Computed values

ScIn2N3 in P-3m1
functional: MS2
formation energy per atom: -0.56 eV/atom

SrCaFe2As2F2 in P4mm
functional: r2SCAN and PBEsol+U
static k value: 22.0

RbBS2 in R-3c
functional: r2SCAN+rVV10
hole effective mass in the ab plane: 1.2 m_e
effective hole mass along the crystallographic c axis: 6.8 m_e

ordered Ga0.8Al0.2Sb in R3m, V_Al defect, in the growth that favours it most
functional: r2SCAN+rVV10 with HSE06 band edges
formation energy (charge +1, Fermi level at VBM): 2.54 eV
formation energy (charge 0, Fermi level at VBM): 2.55 eV
formation energy (charge -1, Fermi level at VBM): 2.57 eV
formation energy (charge -2, Fermi level at VBM): 2.78 eV
formation energy (charge -3, Fermi level at VBM): 3.33 eV

CsLaPbF6 in P3
functional: SevenNet-0 (machine-learned potential)
second-order elastic constant C44: 14.29 GPa
Poisson's ratio (Voigt–Reuss–Hill average): 0.318
longitudinal acoustic velocity (polycrystalline average): 3.122 km s⁻¹
aggregate shear-wave velocity V_S: 1.612 km s⁻¹
θ_D^el: 205.8 K

K2NaSmCl6 in P21/c
functional: r2SCAN+rVV10
remark: 4f levels left out
distance to the convex hull: 33 meV per atom
density: 2.75 g/cm^3

YInO3 (yttrium indate) in Pnma, -1.6% biaxial strain in the (010) plane
functional: GGA-PBEsol
remark: without LO-TO splitting
maximum zone-center phonon frequency (no LO-TO splitting): 641 1/cm
measured: unstrained YInO3 (P63cm): highest zone-centre phonon = 611 cm⁻¹ (powder, 295 K, Raman)

PtZnSb in F-43m
functional: r2SCAN meta-GGA
Sb 5p electron count per atom (filled states): 3.6
antimony 5p band centre (filled states only, Fermi level at zero): -3.93 eV

NbMoO4 in Cmmm
functional: r2SCAN+U
elastic shear modulus: 83.6 GPa
modulus of elasticity: 223 GPa
Poisson coefficient: 0.33
density: 5.85 g/cm^3
inverse volume compressibility: 218 GPa
universal elastic anisotropy (A_U): 4.0

Ba2Si5N8 in Pmn2_1
functional: r2SCAN meta-GGA
average Ba vibrational frequency ω_av: 113 1/cm
average Si vibrational frequency ω_av: 528 1/cm
average N vibrational frequency ω_av: 611 1/cm

ThAgPO in P4/nmm
functional: r2SCAN meta-GGA
P-site V_zz: 3.73 ×10²¹ V/m²
asymmetry parameter η of the P EFG tensor: 0.00
O-site V_zz: 0.45 ×10²¹ V/m²
asymmetry parameter η of the O EFG tensor: 0.00
O NQCC (absolute value): 0.279 MHz
max. NQR freq. (O): 0.084 MHz

2H-copper(I) aluminate, substitutional samarium on the copper site
functional: HSE06 hybrid DFT
remark: further charges may be stable; 4f levels left out
(+2/+1) charge transition level above the VBM: 2.26 eV
(+2/+1) charge transition level below the CBM: 1.23 eV
(+1/0) charge transition level above the VBM: 2.90 eV
(+1/0) charge transition level below the CBM: 0.59 eV

La6C2N in C2/m
functional: r2SCAN+rVV10
N 2p electron count per atom (filled states): 3.8
nitrogen 2p band centre (filled states only, Fermi level at zero): -3.34 eV

C10H18N2O6 in P2_1
functional: r2SCAN+rVV10 shifted to the HSE06 gap
direct absorption onset at α = 1 μm⁻¹: 4.87 eV
calculated onset energy in excess of the band gap E_g: 0.53 eV
direct absorption onset at α = 10 μm⁻¹: 5.35 eV
direct-transition absorption coefficient α(589 nm): 0.00 per μm
ideal solar cell efficiency for a 0.5 μm thick absorber with direct absorption only: 0.0 %

ScAlTeO6 in P-31c, n-type carriers
functional: r2SCAN + SOC
Seebeck coefficient S at T = 600 K and doping concentration 1e+18 cm⁻³: -710 μV/K
Seebeck coefficient S at T = 600 K and doping concentration 1e+19 cm⁻³: -512 μV/K
Seebeck coefficient S at T = 600 K and doping concentration 1e+20 cm⁻³: -316 μV/K
Seebeck coefficient S at T = 600 K and doping concentration 1e+21 cm⁻³: -137 μV/K

AgZn2GaAl in P2_1/m
functional: r2SCAN meta-GGA
mean atomic volume: 16.9 Å³/atom

KY2CuS4 in Cmcm
functional: r2SCAN meta-GGA
gravimetric heat capacity at constant volume (298 K): 0.453 J/g·K

SrFe3O(PO4)3 in P2_1/m
functional: r2SCAN+U
one-dimensional r.m.s. amplitude of vibration of strontium atoms at 0 K: 0.042 Å
one-dimensional r.m.s. amplitude of vibration of iron atoms at 0 K: 0.040 Å
one-dimensional r.m.s. amplitude of vibration of phosphorus atoms at 0 K: 0.040 Å
one-dimensional r.m.s. amplitude of vibration of oxygen atoms at 0 K: 0.059 Å

IrAl2 in P-62m
functional: GGA-PBEsol
second-order elastic constant C33: 277.1 GPa
second-order elastic constant C44: 68.71 GPa
Poisson's ratio (Voigt–Reuss–Hill average): 0.308
longitudinal acoustic velocity (polycrystalline average): 5.542 km s⁻¹
aggregate shear-wave velocity V_S: 2.916 km s⁻¹
θ_D^el: 399.1 K

Ba3Ir4Zn2 in C2/m, 193Ir Mössbauer spectrum
functional: r2SCAN meta-GGA
average isomer shift relative to Ir metal: 1.39 mm/s

SiP2O7 (silicon diphosphate) in P2_1/c
functional: r2SCAN meta-GGA
electron DOS effective mass: 0.50 m_e
N_c at 300 K: 8.9e+18 per cm³
energy difference between the first and second conduction bands: 2.17 eV
effective hole mass: 2.5 m_e
hole density-of-states effective mass: 3.6 m_e
valence band effective density of states N_v at 300 K: 1.7e+20 per cm³

Ti6Co2Ni in Fmmm
functional: r2SCAN meta-GGA
mean atomic volume: 14.4 Å³/atom

ordered GeTe0.875Se0.125 in R3m
functional: r2SCAN+rVV10 and r2SCAN
remark: signs depend on the cell's orientation
piezo coefficient d15: -131 pC/N
piezo coefficient d22: 45.3 pC/N
piezo coefficient d31: 12.9 pC/N
piezo coefficient d33: -60.1 pC/N

NbNi4P16 in C2/c, (110) surface, ending in NiP2 over 2 P
functional: r2SCAN meta-GGA
E_surf: 0.84 J m⁻²